Simulation summary

[r2SCAN] LaGeBO5 (P31) (remark: signs depend on the cell's orientation): piezoelectric polarisation per unit strain, e11 = 0.25 C/m2, piezoelectric polarisation per unit strain, e14 = 0.13 C/m2, piezoelectric polarisation per unit strain, e15 = 0.01 C/m2, piezoelectric polarisation per unit strain, e22 = 0.01 C/m2, piezoelectric polarisation per unit strain, e31 = 0.19 C/m2, piezoelectric polarisation per unit strain, e33 = -0.12 C/m2
[r2SCAN+rVV10] cubic LuS (100)/tetragonal CuAl₂ (211), lattice match 3: separation work = 1.59 J/m², smallest cross-interface atomic separation = 2.39 Å, contact potential V_c = -1.85 eV
[Boltzmann equation in the hybrid HSE06] As1 K1 O3 (P2₁2₁2₁): mean phonon Γ/ω (HSE06, 300 K) = 39.3 %
[r2SCAN] (0 1 0) C4 Cr1 Hf1 Ti2 surface (C2/m), 6.1 Å film: work function φ = 3.9 eV
[r2SCAN] As1 Bi1 O5 Sr1 (P1̄): energy above the hull (EAH) = 0.0 meV/atom, cohesion energy = 4.66 eV per atom, volumetric mass density = 5.94 g/cm³, ΔH_f (incl. SOC) = -1.964 eV per atom
[r2SCAN+rVV10 with HSE06 band edges] Bi1 Se3 Y1 (P2₁/m), F replacing Se, site 2e at 0.98 0.25 0.66 (remark: further charges may be stable): donor level (+/0) above E_v = 1.48 eV, donor ionization energy (+/0) = 0.44 eV
[r2SCAN] Ag6 Ga1 Mg1 (P1̄): orbital-resolved DOS at E_F for Ag 4d (eV⁻¹ per Ag atom) = 0.042, orbital-resolved DOS at E_F for Ga 4s (eV⁻¹ per Ga atom) = 0.082, orbital-resolved DOS at E_F for Ga 4p (eV⁻¹ per Ga atom) = 0.57
[r2SCAN with HSE06 band edges] wolframite-type InTaO₄, Ta antisite on the In site: zero-phonon energy for hole capture at a centre of charge +1 = 4.41 eV, avg. phonon energy (h⁺ capture at q = +1) = 83 meV, emission peak energy for radiative hole capture in charge state +1 = 3.87 eV
[PBEsol] Cd1 Ni1 Pb1 Rh1 (F4̄3m): cell volume per atom = 16 Å3/atom
[r2SCAN] Li2 O14 P4 Sn3 (P1̄): average partial charge on lithium by Bader partitioning = 0.91 e, average partial charge on tin by Bader partitioning = 1.55 e, average partial charge on phosphorus by Bader partitioning = 3.86 e, average partial charge on oxygen by Bader partitioning = -1.57 e
[r2SCAN] Li4PmTm3Se8 (R-3m): energy above the hull (EAH) = 5 meV/atom, volumetric mass density = 5.93 g/cm³
[r2SCAN] Pd2 Si2 U1 (I4/mmm): number of 3p electrons per silicon atom in filled states = 2.8, band center ε_3p − E_F of occupied Si states = -3.51 eV
[HSE06] Ir1 Ni1 W2 (Pmm2), +3% uniaxial strain along [100]: minimum optical phonon frequency ω_min at the Γ point (imaginary modes negative) = 82.18 cm^-1
[r2SCAN] F2 Hg1 In2 (I4/mmm): visible light transmission (VLT) through a 10 nm film = 30 %, energy width ΔE of the hyperbolic window = 0.00 eV, mean interband ε″ (800–2500 nm) = 0.08
[r2SCAN] BaS3 (P-421m): calculated energy band gap = 1.8 eV; vs measured: BaS3 (P-421m): band gap = 2.51 eV (nanostructure, diffuse reflectance)
[PET-MAD-S 1.6 (machine-learned potential)] TiNb2Si6 (C222): bulk modulus K = 154 GPa
[r2SCAN] Ta2MoB2 (P4/mbm): bulk modulus K = 294 GPa
[r2SCAN with HSE06 band edges] CaGeO3 (P-1), interstitial O, in the growth that favours it most: energy of formation for net charge +2 with the electron chemical potential at the VBM = 1.40 eV, energy of formation for net charge +1 with the electron chemical potential at the VBM = 1.05 eV, energy of formation for net charge 0 with the electron chemical potential at the VBM = 2.33 eV, energy of formation for net charge -1 with the electron chemical potential at the VBM = 5.56 eV, energy of formation for net charge -2 with the electron chemical potential at the VBM = 7.86 eV
[r2SCAN+U+rVV10] Cl5 Mn2 Rb1 (Cmcm): Mn–Cl nearest-neighbor distance = 2.47 Å, Rb–Cl nearest-neighbor distance = 3.19 Å
[PBEsol] H1 In1 Se2 (R3m): cell volume per atom = 23 Å3/atom
[PET-OMat-S (machine-learned potential)] Hf1 In5 Pt1 (P4/mmm) (remark: without LO-TO splitting): highest phonon wavenumber at q = 0 (without LO–TO splitting) = 160 cm^-1
[PBEsol] Cu1 Ga1 Pd2 Sc4 (R3̄m), Al replacing Ga, 1 in 4: energy of substitution = 0.4 eV
[r2SCAN+SOC] L21 Fe₂NbAl (remark: The undoped crystal's own electrons and holes change the coefficient by 10 μV/K or more up to 10¹⁸ per cm³ at 600 K and up to 10²⁰ at 900 K, and the second set's often at heavier doping and lower temperature too. Those values hang on the gap, and on giving electrons and holes the same relaxation time): Seebeck coefficient at zero doping and 300 K with 1/τ(E) ∝ DOS(E) = -170 μV/K, Seebeck coefficient at zero doping and 600 K with 1/τ(E) ∝ DOS(E) = 126 μV/K, Seebeck coefficient at zero doping and 900 K with 1/τ(E) ∝ DOS(E) = 124 μV/K
[r2SCAN] Zr3Co3Ga (Cmcm): modulus of rigidity = 43.8 GPa, elastic modulus = 120 GPa, Poisson coefficient = 0.37, volumetric mass density = 7.78 g/cm³, bulk modulus of elasticity = 158 GPa, universal elastic anisotropy (A_U) = 0.30
[r2SCAN] Ag1 Pd2 Sc2 (P4/mbm): unscreened Drude plasma energy = 4.09 eV, smallest principal Drude plasma energy ħω_p = 3.93 eV, energy of the lowest plasmon mode = 10.38 eV, −ε_1/ε_2 at 633 nm = 0.34, solar absorptance α_s (opaque) = 40 %, visible light transmission (VLT) through a 10 nm film = 39 %
[r2SCAN] Fe4 Sb12 Th1 (Im3̄), temperature: 300: 4-phonon to total scattering rate ratio for heat-carrying modes (phonon BTE, r2SCAN, 300 K) = 7.0 %
[LDA] In3GaAsSb3 (R3m): minimum optical phonon frequency ω_min at the Γ point (imaginary modes negative) = 29.62 cm^-1
[HSE06] Au1 O8 Ru1 S2 (P1̄): largest magnitude of the magnetisation integrated over one Ru-centred atomic sphere = 0.64 μ_B
[PBEsol] Sr2AgBi (P4/mmm), started as P4/mmm (form 1) (remark: without LO-TO splitting): highest phonon wavenumber at q = 0 (without LO–TO splitting) = 116 cm^-1
[HSE06] Br4 Cs2 F2 Ti1 (C2/m): calculated energy band gap = 2.8 eV
[r2SCAN+U] Cr2 F1 O3 (Imma): mean interband ε″ (800–2500 nm) = 4.2
[r2SCAN] ScPd3Ga2 (P-3m1): energy width ΔE of the hyperbolic window = 0.00 eV, mean interband ε″ (800–2500 nm) = 25